According to r²SCAN+rVV10, a-Hf0.8Al0.15Zr0.05O1.238N0.458 (remark: a learned potential made the glass) has a vibrational entropy S_vib at room temperature of 2.35 k_B per atom and a zero-point vibrational energy of 70.8 meV atom⁻¹. At the PBEsol+DMFT level, Mg2FeTaN4 [P2/m] (remark: not the ground state) shows a γ of 73.216 mJ/(mol K²). According to PBEsol+DMFT, RuB2 [Pmmn] has a γ of 1.491 mJ/(mol K²). Experimentally, it has a Sommerfeld coefficient of 1.65 mJ/(mol K²) (from 0.085 to 3 K, from the heat capacity, on a polycrystal). According to PBEsol+DMFT, ordered Hf0.5Ti0.5Pd3 [P4/mmm] has a γ of 3.308 mJ/(mol K²). According to r²SCAN+rVV10, yellow TlI has a CV,m at 50 K of 41.4 J/(mol K), a CV,m at 100 K of 47.4 J/(mol K), a CV,m at 200 K of 49.2 J/(mol K), a CV,m at 298 K of 49.6 J/(mol K), a CV,m at 600 K of 49.8 J/(mol K) and a CV,m at 1000 K of 49.8 J/(mol K). In the lab, TlI (Cmcm) shows a heat capacity of 52.51 J/(mol K) (298 K). According to PBEsol+DMFT, CoAuCuIn [P4_2/mmc] (remark: not the ground state) has a γ of 9.372 mJ/(mol K²). According to r2SCAN, pyrochlore Pt2In2O7 has a phonon entropy Sph(50 K) of 11 J/(mol K), a phonon entropy Sph(100 K) of 47 J/(mol K), a phonon entropy Sph(200 K) of 128 J/(mol K), a phonon entropy Sph(298 K) of 199 J/(mol K), a phonon entropy Sph(600 K) of 360 J/(mol K) and a phonon entropy Sph(1000 K) of 492 J/(mol K). According to r²SCAN+U, Ag2NiPdO4 [P2/m] has an E_hull of 0.0 meV atom⁻¹, a density of states at the Fermi energy of 0.02 per eV per atom, an unrenormalised electronic heat capacity coefficient of 0.40 mJ/(mol K²) and a density of 7.41 g/cm³.